A defect pair of a N dopant on an O site and a vacant Cu site in cuprite dicopper oxide was studied in r2SCAN, where its binding energy (positive if they attract) (N_O(0) + v_Cu(-1) → N_O–v_Cu(-1)) equals -0.24 eV.

Within r2SCAN, MgTa₂O₆ (magnesium ditantalate) in P321 (at a temperature of 600 K) is found to have a lattice thermal conductivity (a) of 3.2 W/(m K), a lattice thermal conductivity (b) of 3.2 W/(m K) and a lattice thermal conductivity (c) of 4.6 W/(m K).

YMgAu₂ intermetallic in Fm3̄m was studied in r2SCAN, where its states at Fermi level with spin-orbit coupling equals 0.49 per eV per atom.

Within r2SCAN, BaIrSi (barium iridium silicide) in Cmce is found to have an energy of formation of -0.8 eV/atom.

NbNiLaBaO₆ in P1 was studied in r2SCAN+U, where its net moment equals 0.0 μB/atom.

YCo3B2 in P6/mmm was studied in r2SCAN, where its unscreened plasma energy of free electrons equals 3.01 eV, its lowest plasmon equals 13.49 eV, its plasmonic quality −ε1/ε2 at 633 nm equals 0.05, its sunlight absorbed by an opaque piece equals 44 %, its daylight through a 10 nm film equals 25 % and its mean interband ε2 from 800 to 2500 nm equals 34.

Within PBEsol, ScInAlN₃ (scandium indium aluminum nitride) in P3m1 is found to have a static permittivity of 34.

CoAs₂O₄ in P4₂/m was studied in r2SCAN+U, where its mean electron mass equals 1.80 m_e.

KGe2N3 in Cmc21 was studied in HSE06+D3, where its volume equals 13 Å³/atom.

Na3NpO4 in Fmmm was studied in PBEsol, where its bulk modulus equals 70 GPa.

Within r2SCAN+rVV10, CuHg₂GaSe₄ (copper mercury gallium selenide) in I4̄2m (at a temperature of 300 K) is found to have a cubic forces at classical thermal displacements percent of harmonic of 24, a four phonon percent of heat carrying phonons scattering of 32 and a tunnelling percent of conductivity of 11.

Within r2SCAN, Mg₂Zn₅Ga₃ intermetallic in Ibam is found to have a width of hyperbolic range of 0.21 eV and a mean interband ε2 from 800 to 2500 nm of 27.

ZrNbAs in Pnma was studied in r2SCAN, where its calculated band gap equals 0.0 eV.

BaSr2ThSe7 in Imm2 was studied in r2SCAN+rVV10, where its quadrupole coupling size (Sr) equals 14.0 MHz, its highest NQR line (Sr) equals 2.28 MHz, its field gradient Vzz (Th) equals -13.1 ×10²¹ V/m², its field gradient's asymmetry (Th) equals 0.57, its quadrupole coupling size (Th) equals 982 MHz and its highest NQR line (Th) equals 279 MHz.

Hole-type charge carriers in AlCuSiSe₄ in I4̄ was studied in HSE06+SOC, where its Seebeck coefficient at 600 K (doping 1e+18 per cm³) equals 773 μV/K, its Seebeck coefficient at 600 K (doping 1e+19 per cm³) equals 575 μV/K, its Seebeck coefficient at 600 K (doping 1e+20 per cm³) equals 377 μV/K and its Seebeck coefficient at 600 K (doping 1e+21 per cm³) equals 186 μV/K.

In experiments on OsAs2 (Pnnm), the optical gap is 0.9 eV (at 300 K, by optical reflection, on a polycrystal). Within GW (G0W0@r2SCAN), marcasite-type OsAs₂ is found to have a calculated band gap of 1.0 eV.

TlSmW₂O₈ (thallium samarium tungsten oxide) in C2/c was studied in r2SCAN, where its bulk over shear modulus equals 2.27, its longitudinal sound speed equals 4.37 km/s, its transverse sound speed equals 2.30 km/s, its mean sound speed equals 2.58 km/s, its Debye temperature equals 320 K and its minimum lattice thermal conductivity equals 0.87 W/(m K).

Sr₃In₂Ga₃ intermetallic in Cmcm was studied in r2SCAN, where its states at the Fermi level equals 0.29 per eV per atom.

Within HSE06, Na3Er2TmO6 in C2/m (remark: 4f levels left out) is found to have a calculated least direct gap of 5.89 eV.

half-Heusler PtTbSb (at a temperature of 300 K) was studied in r2SCAN, where its cubic forces at classical thermal displacements percent of harmonic equals 16, its four phonon percent of heat carrying phonons scattering equals 8 and its tunnelling percent of conductivity equals 1.

Within r2SCAN+U, brownmillerite FeMnCa₂O₅ (at a temperature of 300 K) is found to have a frequency below which heat is carried in 100 nm grains (50%) of 83 cm-1 and a frequency below which heat is carried in 100 nm grains (90%) of 300 cm-1.

InMnI₃ (indium manganese iodide) in C2/m was studied in PBEsol (remark: not the ground state), where its net moment equals 1.0 μB/atom.

Ag₂ZnCoF₆ (silver zinc cobalt fluoride) in P2₁/c was studied in r2SCAN+U, where its bulk over shear modulus equals 3.94, its longitudinal sound speed equals 4.70 km/s, its transverse sound speed equals 2.05 km/s, its mean sound speed equals 2.31 km/s, its Debye temperature equals 296 K and its minimum lattice thermal conductivity equals 0.91 W/(m K).

BiInS₃ (bismuth indium sulfide) in P2₁/m was studied in PBEsol, where its static permittivity equals 33.

Ca4PtAg3 in Pm was studied in r2SCAN, where its bulk modulus equals 45 GPa.

Within r2SCAN, Ir₄Ga₃Ge (iridium gallium germanide) in P4/mmm is found to have an energy of formation of -0.3 eV/atom.

Within HSE06, of the electrons alone, at long wavelengths, WZnSrBaO₆ in F4̄3m is found to have a birefringence of 0.000 and a refractive index of 2.051.

Within r2SCAN+U, KMnCO₃F in P6̄c2 is found to have a Curie Weiss temperature of -60 K.

Within r2SCAN+rVV10, ZnSbAsO₄ in Pbam is found to have a net moment of 0.0 μB/atom.

Within r2SCAN+U, monoclinic Li₂FeS₂O₈ is found to have a mean on site force constant (Li) of 65 N/m, a mean on site force constant (Fe) of 147 N/m, a mean on site force constant (S) of 1263 N/m and a mean on site force constant (O) of 371 N/m.

Within r2SCAN+U with the gap of HSE06, with independent particles, Cu₂VO₇As in Cm is found to have a film's extinction coefficient k at 365 nm of 0.00 and a film's refractive index n at 365 nm of 2.25.

Mg₅Rh₆Sb (magnesium rhodium antimonide) in Immm was studied in r2SCAN, where its shear modulus equals 81 GPa and its Young's modulus equals 203 GPa.